First-principles data

Calculations on NaAsS2 (#9) with r2SCAN yield a theoretical max. energy gap near EF of 1.794 eV and a theoretical highest occupied to lowest unoccupied eigenvalue gap of 1.794 eV. In the lab, NaAsS2 (P21/c) shows a band gap of 2.23 eV.